{"compound": "NaCl-type scandium arsenide", "system": "at 5 GPa", "method": "PBE", "volume [Å³ per atom]": 20, "experiment": "ScAs (Fm-3m) at ambient pressure: volume = 20.39 Å³/atom (diffraction)"}
{"compound": "Pt₃Au/Ir(111) system at a strain of +2% and a temperature of 120 °C", "method": "PBE", "lowest exchange energy with the second layer [eV]": 0.79, "desorption temperature [K]": 408, "CO coverage [ML]": 0.49}
{"compound": "cubic cesium auride (CsAu)", "space_group": "Pm3̄m", "system": "+0.8% biaxial strain in the (110) plane", "method": "PBEsol", "shear modulus (Hill average) [GPa]": 8.00, "Young's modulus (Hill average) [GPa]": 20.24, "energy relative to the unstrained cell [meV/atom]": 0.330, "mean in-plane stress, positive in tension [GPa]": 0.197, "Poisson's ratio (Hill average)": 0.265}
{"compound": "TiTaN2", "space_group": "P-6m2", "method": "PBEsol", "formation energy [eV per atom]": -1.6}
{"compound": "rhombohedral Mn₂ThBa₂As₄", "space_group": "R3̄m", "method": "r2SCAN", "density [g/cm³]": 5.99, "energy above competing phases [meV/atom]": 46, "cohesive energy [eV/atom]": 4.32}
{"compound": "tetragonal magnesium tetraphosphide (MgP₄)", "space_group": "P4₁2₁2", "method": "r2SCAN", "density [g/cm³]": 2.50, "energy above competing phases [meV/atom]": -109, "cohesive energy [eV/atom]": 3.45, "experiment": "MgP4 (CdP4 type, P21/c): density = 2.56 g/cm³ (powder, directly measured density)"}
{"compound": "orthorhombic CaGeN₂", "space_group": "P2₁2₁2₁", "method": "LDA", "theoretical least direct gap [eV]": 3.18}
{"compound": "BN", "space_group": "P-6m2", "method": "rev-vdW-DF2", "shear modulus (Hill average) [GPa]": 95.14, "Young's modulus (Hill average) [GPa]": 232.2, "elastic constant C11 [GPa]": 882.2, "elastic constant C12 [GPa]": 199.7, "elastic constant C13 [GPa]": -0.51, "experiment": "BN (cubic, F-43m): shear modulus = 409 GPa (isotropic average); BN (hexagonal, P63/mmc): Young's modulus = 84 GPa (ceramic)"}
{"compound": "rhombohedral Sb₂STe₂", "space_group": "R3m", "method": "HSE06@PBE", "theoretical band gap [eV]": 0.6}
{"compound": "hexagonal Mg₂Sr₂LiN₃", "space_group": "P6₃/mmc", "method": "PBEsol, fully quasi-harmonic", "mean linear thermal expansion at 300 K in the full quasi-harmonic approximation by PBEsol [10⁻⁶/K]": 16.4}
{"compound": "zinc-blende beryllium selenide", "system": "at 10 GPa", "method": "LDA", "volume [Å³ per atom]": 15}
{"compound": "B2 RuSc", "space_group": "Pm3̄m", "system": "+1% biaxial strain in the (001) plane", "method": "PET-MAD-S 1.6 (machine-learned potential)", "energy relative to the unstrained cell [meV/atom]": 2.803, "mean in-plane stress, positive in tension [GPa]": 2.624}
{"compound": "rhombohedral ordered Mg₀.₅Zn₀.₅O", "space_group": "R3̄m", "method": "PBEsol", "shear modulus (Hill average) [GPa]": 84.61, "Young's modulus (Hill average) [GPa]": 218.2, "elastic constant C11 [GPa]": 309.7, "elastic constant C12 [GPa]": 110.6, "elastic constant C13 [GPa]": 98.82}
{"compound": "orthorhombic SnSr₂Te₃", "space_group": "Pmn2₁", "method": "r2SCAN+rVV10", "density [g/cm³]": 5.25, "energy above competing phases [meV/atom]": 24, "cohesive energy [eV/atom]": 3.91}
{"compound": "VZrC2", "space_group": "P-6m2", "method": "AM05", "formation energy [eV per atom]": -0.3}
{"compound": "hexagonal beryllium (Be)", "space_group": "P6₃/mmc", "system": "+1.2% uniaxial strain along [0001]", "method": "PBE+D3(BJ)", "density of states within about 0.2 eV of the Fermi level [states/eV per atom]": 0.048}